{"formula": "Sr₂Ag", "sg": "I4/mcm, tetragonal", "xc": "r2SCAN", "real permittivity ε′ at 633 nm": -7.4, "absorptive part ε_2 of the complex permittivity for 633 nm light": 5.7}
{"formula": "Sr2Sc2(B2O5)(BO3)2", "sg": "P-1", "case": "holes", "xc": "r2SCAN + SOC", "Seebeck coefficient at 600 K and a carrier concentration of 1e+18 cm⁻³ [uV/K]": 751, "Seebeck coefficient at 600 K and a carrier concentration of 1e+19 cm⁻³ [uV/K]": 553, "Seebeck coefficient at 600 K and a carrier concentration of 1e+20 cm⁻³ [uV/K]": 355, "Seebeck coefficient at 600 K and a carrier concentration of 1e+21 cm⁻³ [uV/K]": 160}
{"formula": "SrBi₂OsO₈", "sg": "Cmmm, orthorhombic", "xc": "r2SCAN", "computed VBM–CBM gap [eV]": 0.1}
{"formula": "defect chalcopyrite magnesium gallium selenide", "xc": "HSE06", "computed VBM–CBM gap [eV]": 3.0, "measured": "band gap = 2.96 eV (defect chalcopyrite-like, tetragonal, powder, 300 K, UV-Vis-NIR diffuse reflectance)"}
{"formula": "Y₂C(0001) (R3̄m) on a Cs₂SnCl₆(111) (Fm3̄m) substrate", "xc": "r2SCAN+rVV10 with HSE06 band edges", "remark": "this method failed a lab check: a barrier's change between two metals on one substrate", "n-type SBH [eV]": -0.43, "p-type SBH [eV]": 4.35}
{"formula": "Ti₃Mo₂Pt", "sg": "P4/mmm, tetragonal", "xc": "r2SCAN", "N(E_F) with SOC [per eV per atom]": 0.95}
{"formula": "MnCoNiSi", "sg": "F4̄3m, cubic", "xc": "r2SCAN", "maximum local magnetic moment [Bohr magnetons]": 3.55, "saturation magnetisation μ_0M_s [T]": 1.50, "spin polarization ratio at the Fermi energy (absolute value) [%]": 7, "E(lowest non-FM order) − E(FM) [meV per magnetic atom]": 103}
{"formula": "Hf2ZrS4Te2", "sg": "P3m1", "xc": "LDA", "formation enthalpy [eV atom⁻¹]": -1.5}
{"formula": "Pd5SbSe2", "sg": "I4/mmm", "xc": "r2SCAN+rVV10", "remark": "metallic, and in good metals electrons carry most of the heat", "v_l [km s⁻¹]": 2.80, "shear wave velocity [km s⁻¹]": 1.39, "Debye sound velocity v_D [km s⁻¹]": 1.56, "Debye temperature [K]": 176, "minimum lattice thermal conductivity κ_min [W m-1 K-1]": 0.45}
{"formula": "cubic barium stannate", "xc": "vdW-DF-cx", "G (polycrystalline average) [GPa]": 98.2, "polycrystalline Young's modulus E [GPa]": 242, "aggregate Poisson's ratio": 0.232, "single-crystal elastic constant C11 [GPa]": 285, "single-crystal elastic constant C12 [GPa]": 83.0, "single-crystal elastic constant C13 [GPa]": 83.0, "measured": "shear modulus = 99.9 GPa (polycrystal, 95% dense, ultrasonic pulse-echo), Young's modulus = 244 GPa (powder, ultrasonic pulse-echo), Poisson's ratio = 0.22 (ceramic, 298 K, 95% dense, derived from measured E and G)"}
{"formula": "NH₄CdPO₄·H₂O", "sg": "Pnma, orthorhombic", "xc": "r2SCAN + SOC", "spin splitting ΔE_VB [meV]": 0.00, "valence-band spin-splitting constant [eV Å]": 0.00, "conduction-band spin splitting [meV]": 0.00, "conduction-band spin-splitting coefficient α [eV Å]": 0.00}
{"formula": "RbLaO₂(101̄4) (R3̄m)/Pr₂O₂S(011̄1) (P3̄m1) stack", "xc": "r2SCAN+rVV10", "interface separation energy [J/m²]": 0.830, "smallest cross-interface atomic separation [Å]": 2.43, "interfacial dipole shift [eV]": -1.66}
{"formula": "double perovskite Sr₂SmNbO₆", "case": "at 300 kelvin", "xc": "r2SCAN", "lattice contribution to the thermal conductivity [W m-1 K-1]": 2.3, "lattice contribution to thermal conductivity in the isotopically pure limit [W m-1 K-1]": 2.3, "κ_ph with boundary scattering for 100 nm grains [W m-1 K-1]": 1.9, "phonon thermal diffusivity [mm²/s]": 0.96, "constant-volume volumetric heat capacity ρc_v [MJ/(m³ K)]": 2.36, "anharmonic phonon linewidth as a percentage of phonon frequency (weighted by heat capacity)": 4.1}
{"formula": "t-zirconia", "case": "Cuᵢ defect", "xc": "r2SCAN with HSE06 band edges", "remark": "further charges may be stable", "0–0 transition energy for electron capture starting from charge state +2 [eV]": 3.47, "Franck–Condon relaxation energy on electron trapping by the +2 charge state [eV]": 1.33, "⟨ħω⟩ (e⁻ capture, initial q = +2) [meV]": 51, "Huang–Rhys factor S (lower bound, electron capture, q = +2)": 26.3, "classical electron capture barrier ΔE_b (initial charge +2) [eV]": 0.86}
{"formula": "Ni₂Si₃ (0001)", "sg": "P6₃/mmc, hexagonal", "case": "half a plane of Si termination above Ni", "xc": "r2SCAN", "mean of the two principal surface stresses (tension positive) [N/m]": -1.0}
{"formula": "GaF₂", "sg": "C2/c, monoclinic", "xc": "r2SCAN", "valence-band hole effective mass at an angle of 6° to c [mₑ]": 0.93, "m*_h,b [mₑ]": 2.1, "hole effective mass at 6 degrees from the direction perpendicular to the bc plane [mₑ]": 12}
{"formula": "YBi3Se6", "sg": "P21/m", "xc": "r2SCAN+rVV10", "C11 [GPa]": 78.1, "C12 [GPa]": 30.9, "C13 [GPa]": 30.2, "C22 [GPa]": 87.9, "C23 [GPa]": 21.7, "C33 [GPa]": 50.4}
{"formula": "Nb₆MoZn", "sg": "I4/mmm, tetragonal", "xc": "r2SCAN", "atomic volume [Å3/atom]": 17}
{"formula": "HgTi₂I₆", "sg": "C2/m, monoclinic", "xc": "r2SCAN+U+rVV10", "Curie point [K]": 9.1, "magnetic transition temperature (MFA) [K]": 32, "Weiss constant θ [K]": 32, "energy width of the spin-wave spectrum [meV]": 29}
{"formula": "EuIr₂Ge₂", "sg": "I4/mmm, tetragonal", "xc": "r2SCAN", "Im ε_inter at ħω = 3 eV": 13, "Im ε_inter at ħω = 5 eV": 8.8}
{"formula": "Si0.90625Sn0.09375/Si0.21875Ge0.78125 on Si(001)", "xc": "HSE06 + SOC", "conduction band offset (Si₀.₂₁₈₇₅Ge₀.₇₈₁₂₅ relative to Si₀.₉₀₆₂₅Sn₀.₀₉₃₇₅) [eV]": 0.322, "valence band offset (Si₀.₉₀₆₂₅Sn₀.₀₉₃₇₅ relative to Si₀.₂₁₈₇₅Ge₀.₇₈₁₂₅) [eV]": -0.425, "computed energy gap of Si₀.₉₀₆₂₅Sn₀.₀₉₃₇₅ [eV]": 0.693, "computed energy gap of Si₀.₂₁₈₇₅Ge₀.₇₈₁₂₅ [eV]": 0.590}
{"formula": "Ag₂SnTe₂Se", "sg": "Cmc2₁, orthorhombic", "case": "vanadium substituting for Sn, at the allowed chemical potentials that minimize its formation energy", "xc": "r2SCAN+rVV10 with HSE06 band edges", "formation energy for E_F in the middle of the band gap [eV]": 0.91}
{"formula": "CdZnSi₂P₄", "sg": "I4̄, tetragonal", "xc": "r2SCAN+rVV10", "bulk modulus B_0 [GPa]": 90}
{"formula": "Ga₂Te₅ (digallium pentatelluride)", "sg": "C2/m, monoclinic", "xc": "r2SCAN+rVV10", "electron effective mass m* [mₑ]": 0.42}